crystal & space group & case & lab value & functional & remark & result \\
\hline
TaPt₃Zn₂ & P4/mmm & - & - & GGA-PBEsol & - & frequency of the lowest Γ-point optical mode (negative values denote imaginary frequencies) 60.13 cm⁻¹ \\
Mg₆Ga₃Si₂Ge & C2 & -2.4% biaxial strain in (001), no Poisson relaxation & - & PET-OMAD-S (machine-learned potential) & - & frequency of the lowest Γ-point optical mode (negative values denote imaginary frequencies) 73.39 cm⁻¹ \\
ZrS₂ & Pbca & - & - & GFN1-xTB (tight binding) & - & frequency of the lowest Γ-point optical mode (negative values denote imaginary frequencies) 61.49 cm⁻¹ \\
NaGaH₄ & F-43m & - & - & vdW-DF-cx & - & frequency of the lowest Γ-point optical mode (negative values denote imaginary frequencies) -381.3 cm⁻¹ \\
TiNbMo₂O₆ & R3 & - & - & CHGNet 0.3.0 (machine-learned potential) & doubtful: it relaxed to a cell whose proportions differ from the given one's by over 8% & frequency of the lowest Γ-point optical mode (negative values denote imaginary frequencies) 111.2 cm⁻¹ \\
rutile GeO₂ & - & +1.8% shear, axes [001] and [100] & unstrained GeO2 (P42/mnm): electronic permittivity = 4.4 (along c); unstrained GeO2 (crystalline, 6-coordinated Ge, P42/mnm): refractive index = 2.016 (at 589 nm, mean over crystal directions if anisotropic) & GGA-PBEsol & - & frequency of the lowest Γ-point optical mode (negative values denote imaginary frequencies) 148.2 cm⁻¹; mean electronic dielectric constant ε_∞ 4.467; direction-averaged n(0) 2.114 \\
TiMoPtAl₃ & Amm2 & - & - & HSE06 & - & frequency of the lowest Γ-point optical mode (negative values denote imaginary frequencies) 118.0 cm⁻¹ \\
Ti₅Co₄Ag & P4/mmm & - & - & EAM (force field) & doubtful: it relaxed to a cell whose proportions differ from the given one's by over 8% & frequency of the lowest Γ-point optical mode (negative values denote imaginary frequencies) 63.62 cm⁻¹ \\
CoCu3Al2 & Cmmm & - & - & GGA-PBEsol & - & frequency of the lowest Γ-point optical mode (negative values denote imaginary frequencies) 147.8 cm⁻¹ \\
Ge₃Si₂C₃ & Fmm2 & - & - & LDA & - & frequency of the lowest Γ-point optical mode (negative values denote imaginary frequencies) 175.4 cm⁻¹ \\
α-nitrogen (N) & - & at a pressure of 3 GPa & - & rev-vdW-DF2 & doubtful: the result may have an error that comes from the set-up or the analysis & frequency of the lowest Γ-point optical mode (negative values denote imaginary frequencies) -65.86 cm⁻¹ \\
Ni₃In₂Se₂ shandite & - & at a pressure of 8 GPa & - & SevenNet-0 (machine-learned potential) & - & frequency of the lowest Γ-point optical mode (negative values denote imaginary frequencies) 54.17 cm⁻¹ \\
chalcopyrite AgInTe₂ & - & at a pressure of 0.5 GPa & - & GGA-PBEsol & - & frequency of the lowest Γ-point optical mode (negative values denote imaginary frequencies) 28.72 cm⁻¹ \\
SiO₂ & I4₁/amd & optimized from the anatase prototype & SiO2 (cristobalite): refractive index = 1.487 (at 589 nm); SiO2 (phase not stated): electronic permittivity = 2.3 (square of refractive index); SiO2 (quartz, P3121): size of the birefringence = 0.009 (approximate value) & GGA-PBEsol & - & frequency of the lowest Γ-point optical mode (negative values denote imaginary frequencies) 336.9 cm⁻¹; mean electronic dielectric constant ε_∞ 3.275; direction-averaged n(0) 1.810; birefringence (n_e − n_o) 0.017 \\
10H-ZnS & - & (11-20)-plane biaxial strain: +1.5% & unstrained ZnS (phase not stated): refractive index = 2.4 (at 532 nm); unstrained ZnS (sphalerite, F-43m): electronic permittivity = 5.2 & r²SCAN & - & frequency of the lowest Γ-point optical mode (negative values denote imaginary frequencies) 27.37 cm⁻¹; mean electronic dielectric constant ε_∞ 5.427; direction-averaged n(0) 2.329 \\
Al₃BN₃Sb & P3m1 & - & - & r²SCAN & - & frequency of the lowest Γ-point optical mode (negative values denote imaginary frequencies) 54.79 cm⁻¹ \\